According to lab measurements, C4H6O5N6 (P21, Z = 2, 173 K, diffraction) has a unit cell volume of 420.9 Å³.
In the laboratory, MgPSe3 (R-3, hexagonal axes, 30 atoms per cell, 295 K, powder X-ray diffraction) shows a unit cell volume of 712.9 Å³.